Formula & Symmetry & Case & Functional & Remark & Result & experiment \\
\hline
ordered CdPbS1.5Te0.5 & R3m & - & DFT-PBEsol & doubtful & relative permittivity ε_r (electronic contribution, averaged over directions) 7.650; direction-averaged n(0) 2.766 & - \\
ordered Al1.5Ga0.5SSe2 & Cm & - & r2SCAN+D4 & - & relative permittivity ε_r (electronic contribution, averaged over directions) 4.514; direction-averaged n(0) 2.125 & - \\
ordered Cd0.25Zn0.75Te & P-4m2 & - & LDA+U & doubtful & relative permittivity ε_r (electronic contribution, averaged over directions) 8.978; direction-averaged n(0) 2.996 & - \\
Ca6Te2S3Se & C2 & with the lattice vectors of Sr6Te2S3Se & DFT-r2SCAN & - & relative permittivity ε_r (electronic contribution, averaged over directions) 4.859; direction-averaged n(0) 2.204 & - \\
cubic BAs & F-43m & - & BLYP & - & relative permittivity ε_r (electronic contribution, averaged over directions) 9.753; direction-averaged n(0) 3.123; extraordinary minus ordinary refractive index 0.000 & refractive index = 3.29 (zincblende, 298 K) \\
Ti2SnO6 & P-31m & - & DFT-PBEsol & - & relative permittivity ε_r (electronic contribution, averaged over directions) 6.291; mean κ_lat (T = 300 K) 9.630 W/(m·K); phonon thermal conductivity perpendicular to the c-axis at 300 K 9.794 W/(m·K); c-axis lattice thermal conductivity at 300 K 9.300 W/(m·K); direction-averaged lattice contribution to the thermal conductivity at 300 K with every element isotopically pure 9.714 W/(m·K) & - \\
Rb2Na4Ag2SO3 & Pm & - & DFT-PBEsol & - & relative permittivity ε_r (electronic contribution, averaged over directions) 3.714; direction-averaged n(0) 1.927 & - \\
LaInO3 & R-3c & - & r2SCAN+D3(BJ) & - & relative permittivity ε_r (electronic contribution, averaged over directions) 4.489; direction-averaged n(0) 2.119; extraordinary minus ordinary refractive index -0.118 & - \\
SrCdOSe & P63mc & - & AM05 & - & relative permittivity ε_r (electronic contribution, averaged over directions) 5.519; direction-averaged n(0) 2.349 & - \\
KNaCdSnS4 & I-4 & - & DFT-r2SCAN & - & relative permittivity ε_r (electronic contribution, averaged over directions) 4.308; direction-averaged n(0) 2.076; extraordinary minus ordinary refractive index -0.073 & - \\
RbSnInF6 & P1 & - & GAM & - & relative permittivity ε_r (electronic contribution, averaged over directions) 2.466; direction-averaged n(0) 1.570 & - \\
KGaF3 & P-1 & - & DFT-PBEsol & - & relative permittivity ε_r (electronic contribution, averaged over directions) 2.217; direction-averaged n(0) 1.489 & - \\
Rb2Au2SeTe & Amm2 & - & SG4 & - & relative permittivity ε_r (electronic contribution, averaged over directions) 4.713; direction-averaged n(0) 2.171 & - \\
cubic BaTiO3 & - & strained +4.5% in shear between [001] and [110] & DFT-PBEsol & - & relative permittivity ε_r (electronic contribution, averaged over directions) 6.796; direction-averaged n(0) 2.607 & unstrained BaTiO3 (P4mm): electronic permittivity = 5.8 (square of refractive index); unstrained BaTiO3 (cubic, Pm-3m): refractive index = 2.42 (paraelectric phase at the Curie point) \\
FrCsIn2S4 & C2 & - & DFT-r2SCAN & - & relative permittivity ε_r (electronic contribution, averaged over directions) 3.624; direction-averaged n(0) 1.904 & - \\
YWN3 & R3c & [11-20] axis strained uniaxially by -3% & DFT (LDA) & - & relative permittivity ε_r (electronic contribution, averaged over directions) 12.41; direction-averaged n(0) 3.522 & - \\
Cs2Rb2HFBr2 & P2/m & - & DFT-r2SCAN & - & relative permittivity ε_r (electronic contribution, averaged over directions) 2.498; direction-averaged n(0) 1.581 & - \\
ZnInAlS4 & I-4 & +3% biaxial strain in the (100) plane & r2SCAN+D3(BJ)-ATM & - & relative permittivity ε_r (electronic contribution, averaged over directions) 5.051; direction-averaged n(0) 2.247 & - \\
Ag2SiS3 & Cc & at 6 GPa & DFT-PBEsol & - & relative permittivity ε_r (electronic contribution, averaged over directions) 7.917; direction-averaged n(0) 2.814 & - \\
LiLa2AuO2S2 & P-4m2 & - & DFT-r2SCAN & - & relative permittivity ε_r (electronic contribution, averaged over directions) 6.297; direction-averaged n(0) 2.509 & - \\
SiO2 & P6322 & strained +3.38% in shear between [11-20] and [1-100] & r2SCAN+D4 & doubtful: the cells may differ in a second way, such as a distortion that only some of them made, so their differences needn't come from the stated change & relative permittivity ε_r (electronic contribution, averaged over directions) 2.108 & unstrained SiO2 (amorphous): electronic permittivity = 2.25 \\
GeO2 & C2 & - & DFT-PBEsol & - & relative permittivity ε_r (electronic contribution, averaged over directions) 2.805; direction-averaged n(0) 1.675 & GeO2 (P42/mnm): electronic permittivity = 4.4 (along c); GeO2 (amorphous): refractive index = 1.607 (at 589 nm) \\
TlInSeCl6 & I-4 & with the lattice vectors of TlInSeBr6 & DFT-PBEsol & - & relative permittivity ε_r (electronic contribution, averaged over directions) 4.245; direction-averaged n(0) 2.060 & - \\
Be3Cd2STe4 & Cm & - & DFT-PBEsol & doubtful & relative permittivity ε_r (electronic contribution, averaged over directions) 8.065; direction-averaged n(0) 2.840 & - \\
RaInO6I & P312 & - & DFT (LDA) & - & relative permittivity ε_r (electronic contribution, averaged over directions) 3.425; direction-averaged n(0) 1.851 & - \\
Cs2KNaOI2 & Immm & +2.4% biaxial strain in the (001) plane & DFT-PBEsol & - & relative permittivity ε_r (electronic contribution, averaged over directions) 3.219; direction-averaged n(0) 1.794 & - \\
Ag2Hg2P2Se5S3 & P1 & - & DFT-r2SCAN & - & relative permittivity ε_r (electronic contribution, averaged over directions) 7.629; direction-averaged n(0) 2.762 & - \\
BaC2N2Se2 & C2/c & - & DFT-r2SCAN & - & relative permittivity ε_r (electronic contribution, averaged over directions) 3.354; direction-averaged n(0) 1.831 & - \\
Mg2GeO4 & Imma & - & HLE16 & - & relative permittivity ε_r (electronic contribution, averaged over directions) 2.854; direction-averaged n(0) 1.689 & Mg2GeO4 (Fd-3m): refractive index = 1.769 (powder, at 589 nm, grain immersion in white light) \\
Mg5ZnS4Te2 & P3m1 & - & DFT-PBEsol & doubtful & relative permittivity ε_r (electronic contribution, averaged over directions) 5.163; direction-averaged n(0) 2.272 & - \\
ordered Ge0.5Si0.5O2 & I41md & - & r2SCAN+D3(BJ)-ATM & - & relative permittivity ε_r (electronic contribution, averaged over directions) 3.599; direction-averaged n(0) 1.897; extraordinary minus ordinary refractive index 0.070 & - \\
Rb2InBiI6 & R-3 & - & DFT-PBEsol & doubtful & relative permittivity ε_r (electronic contribution, averaged over directions) 7.266; direction-averaged n(0) 2.696 & - \\